Computed values

Formula; Space group; Case; Functional; Mean atomic volume [A^3/atom]; observed
In₂DyLiCl₆; R3, rhombohedral; -; r2SCAN; 27.2; -
β-Sn; I41/amd; at 4 GPa; PW91; 27.0; Sn (I41/amd) at ambient pressure: volume = 27.06 Å³/atom (298 K, diffraction)